Calculated properties

La₄FeSb₂Se₁₀ [Pbcm] / r2SCANh / Fe spin magnetic moment m_s: 3.37 μ_B
spinel FeCr₂S₄ [Fd3̄m] / r2SCANh / Fe spin magnetic moment m_s: 3.39 μ_B / Cr spin magnetic moment m_s: 2.77 μ_B [lab value: ordered moment = 4.2 μB (powder, for Fe, neutron diffraction), ordered moment = 2.64 μB (cubic spinel, for Cr, 4 K, neutron powder diffraction)]